Computed values

We ran r²SCAN + SOC on holes in AuI₃Rb (C2/m) (remark: The undoped crystal's own electrons and holes change the coefficient by 10 μV/K or more up to 10¹⁹ per cm³ at 600 K and up to 10²⁰ at 900 K, and the second set's often at heavier doping and lower temperature too. Those values, of which some even have their sign reversed, hang on the gap, and on giving electrons and holes the same relaxation time. r2SCAN usually makes a gap too narrow. HSE06 gives these bands a gap of 0.79 eV) and found that its S at carrier concentration 1e+18 cm⁻³ and T = 600 K is 87 μV/K, its S at carrier concentration 1e+19 cm⁻³ and T = 600 K is 412 μV/K, its S at carrier concentration 1e+20 cm⁻³ and T = 600 K is 238 μV/K and its S at carrier concentration 1e+21 cm⁻³ and T = 600 K is 69 μV/K.
We ran r²SCAN-L on Cd₇S₂Se₂Te₃ (R3m) (remark: doubtful: it includes the strain energy of another functional's geometry) and found that its ΔHf is -0.62 eV atom⁻¹.
When oxygen replacing selenium (O_Se) in SeTe (P1) (1a (0.5, 0.22, 0.17)) is calculated with r²SCAN+rVV10 with HSE06 band edges (remark: further charges may be stable), the transition level (-2/0) above Ev is 0.69 eV and the transition level (-2/0) below Ec is 0.32 eV.
When Ge₃La₂Rh (Fmmm) is calculated with r2SCAN, the average partial charge on lanthanum by Bader partitioning is 1.56 e, the average partial charge on rhodium by Bader partitioning is -1.04 e and the average partial charge on germanium by Bader partitioning is -0.69 e.
When BaC₆Ta₄ (P4/mmm) (+2% axial strain along [110] at fixed cross-section) is calculated with PBEsol, the electronic density of states near the Fermi level (within about 0.4 eV) is 0.552 states/eV per atom, the energy relative to the unstrained structure is 4.320 meV/atom and the uniaxial stress (+ tensile, − compressive) is 4.822 GPa.
We ran PET-OMat-S (machine-learned potential) on Cu₄Pd (C2/m) and found that its ΔHf is -0.08 eV atom⁻¹.
When CuGe2P3 (Imm2) is calculated with r²SCAN+rVV10, the bulk modulus is 93 GPa. When CuGe2P3 (alloy, F-43m) is measured, the bulk modulus is 86.7 GPa.
We ran r2SCAN on B₂C₆Ca (Fmm2) and found that its ω_max is 1461 cm⁻¹, its highest LO phonon frequency at Γ is 1461 cm⁻¹, its first moment of the normalized phonon density of states is 764 cm⁻¹, its Debye temperature from the mean phonon frequency is 1466 K, its widest gap in the phonon density of states is 0 cm⁻¹ and its zero-point energy is 142.1 meV/atom.
When H₆Hf₂Te₃Ti (Cm) is calculated with PBEsol, the frequency of the lowest Γ-point optical mode (negative values denote imaginary frequencies) is 106.0 cm⁻¹.
We ran r2SCAN on half-Heusler GaLiSn and found that its G is 40 GPa and its Young's modulus is 93 GPa.
We ran r²SCAN+rVV10 on BiFMgSr (P4/nmm) (temperature: 300 K) and found that its κL,a is 3.2 W/mK, its κL along b is 3.2 W/mK and its lattice thermal conductivity along the c axis is 2.0 W/mK.
We ran r²SCAN+rVV10 on AsInS (P2₁/m) and found that its cell volume per atom is 21.7 Å3/atom.